First-principles data

Experiment gives Fe2As (P4/nmm) an ordered moment of 1.28 μB (for Fe, neutron diffraction). BLYP predicts that Fe2As in P4/nmm has a Fe spin magnetic moment ms of 2.64 Bohr magnetons.